Computed values

| Formula | Symmetry | Method | Remark | Result | experimental value |
|---|---|---|---|---|---|
| Rb4DyHo3Se8 | R-3m | r2SCAN+rVV10 shifted to the HSE06 gap | - | n(E ⊥ c) at 589 nm 2.46; nc(589 nm) 2.32 | - |
| KAtO3 | R3m | r2SCAN shifted to the HSE06 gap | - | n(E ⊥ c) at 589 nm 2.78; nc(589 nm) 2.40 | - |
| TlAcW2O8 | C2/c | r2SCAN shifted to the HSE06 gap | - | n(589 nm, E ⊥ ab) 2.15; a-axis refractive index at 589 nm 2.18; refractive index nb at 589 nm 2.21 | - |
| Y2TiSnO7 | Imma | r2SCAN shifted to the HSE06 gap | - | a-axis refractive index at 589 nm 2.07; refractive index nb at 589 nm 2.11; nc(589 nm) 2.07 | - |
| Na4OsH6 | R-3c | r2SCAN shifted to the HSE06 gap | - | n(E ⊥ c) at 589 nm 1.93; nc(589 nm) 1.96 | - |
| RbY(NH2)4 | C2/c | r2SCAN shifted to the HSE06 gap | - | refractive index at 589 nm for light polarized at 46° to a 1.64; principal index of refraction at λ = 589 nm with vibration direction 19° from c 1.67; refractive index nb at 589 nm 1.68 | - |
| Sc7BCl12 | R3 | r2SCAN shifted to the HSE06 gap | - | n(E ⊥ c) at 589 nm 2.86; nc(589 nm) 1.82 | - |
| V(BF4)2 | C2/m | r2SCAN+U+rVV10 shifted to the HSE06 gap | - | refractive index nb at 589 nm 1.39; principal index of refraction at λ = 589 nm with vibration direction 47° from c 1.40; refractive index at 589 nm for light polarized at 34° to a 1.42 | - |
| Ti2Ru6C | Fm-3m | r2SCAN meta-GGA | doubtful: two programs disagree under PBEsol | index of refraction at 589 nm 6.050; Im(ñ) at 589 nm 3.857; Im(ñ) at 193 nm 2.442 | - |
| CsNa2WBr8 | P-1 | r2SCAN+U+rVV10 shifted to the HSE06 gap | - | principal index of refraction at λ = 589 nm with vibration direction 42° from c 1.40; index of refraction at 589 nm along a principal axis tilted 10° from b 1.90; refractive index at 589 nm for light polarized at 16° to a 2.27 | - |
| BiSbBr6 | C2 | r2SCAN shifted to the HSE06 gap + SOC | - | n(589 nm, E ⊥ ab) 2.59; a-axis refractive index at 589 nm 2.69; refractive index nb at 589 nm 2.70 | - |
| CsCuInP6O18 | P-1 | r2SCAN shifted to the HSE06 gap | - | principal refractive index at 589 nm approximately along b* 1.51; principal index of refraction at λ = 589 nm with vibration direction 36° from c 1.52; refractive index at 589 nm for light polarized at 22° to a 1.55 | - |
| C14H13BrO3 | P-1 | r2SCAN+rVV10 shifted to the HSE06 gap | - | principal index of refraction at λ = 589 nm with vibration direction 41° from c 1.62; refractive index at 589 nm for light polarized at 19° to a 1.80; index of refraction at 589 nm along a principal axis tilted 31° from b 1.86 | - |
| Ga3AsSe3 | Cm | r2SCAN+rVV10 shifted to the HSE06 gap | - | refractive index at 589 nm for light polarized at 12° to a 3.06; refractive index nb at 589 nm 3.07; principal index of refraction at λ = 589 nm with vibration direction 22° from c 3.13 | - |
| K4TeO5 | I4 | r2SCAN shifted to the HSE06 gap | - | n(E ⊥ c) at 589 nm 1.73; nc(589 nm) 1.64 | - |
| (NH4)(N3) | Pmna | r2SCAN+rVV10 shifted to the HSE06 gap | - | a-axis refractive index at 589 nm 1.93; refractive index nb at 589 nm 1.54; nc(589 nm) 1.89 | refractive index 1.511 (powder, at 589 nm, least principal value, grain immersion in white light), refractive index 1.606 (powder, at 589 nm, middle principal value, grain immersion in white light) |
| HgZnS2 | P3m1 | r2SCAN shifted to the HSE06 gap | - | n(E ⊥ c) at 589 nm 2.61; nc(589 nm) 2.93 | - |
| C14H9BrN2O2 | P21 | r2SCAN+rVV10 shifted to the HSE06 gap | - | principal index of refraction at λ = 589 nm with vibration direction 12° from c 1.89; refractive index nb at 589 nm 1.96; refractive index at 589 nm for light polarized at 20° to a 1.99 | - |
| SrRhTeO6 | P312 | r2SCAN shifted to the HSE06 gap | - | n(E ⊥ c) at 589 nm 2.67; nc(589 nm) 2.04 | - |
| C5H10N2O7P2 | P-1 | r2SCAN+rVV10 shifted to the HSE06 gap | - | refractive index at 589 nm for light polarized at 54° to a 1.59; index of refraction at 589 nm almost perpendicular to the ab-plane 1.70; index of refraction at 589 nm along a principal axis tilted 31° from b 1.71 | - |
| Na2AuBi | Cmcm | r2SCAN+rVV10 shifted to the HSE06 gap | - | a-axis refractive index at 589 nm 3.82; refractive index nb at 589 nm 3.73; nc(589 nm) 2.69 | - |
| TlAtBr2 | R-3m | r2SCAN+rVV10 shifted to the HSE06 gap | - | n(E ⊥ c) at 589 nm 1.92; nc(589 nm) 2.74 | - |
| Ba2PbB6O12 | R-3c | r2SCAN shifted to the HSE06 gap + SOC | - | n(E ⊥ c) at 589 nm 1.77; nc(589 nm) 1.70 | - |
| ScGaTe3 | Pnma | r2SCAN+rVV10 shifted to the HSE06 gap | - | a-axis refractive index at 589 nm 3.61; refractive index nb at 589 nm 3.54; nc(589 nm) 3.58 | - |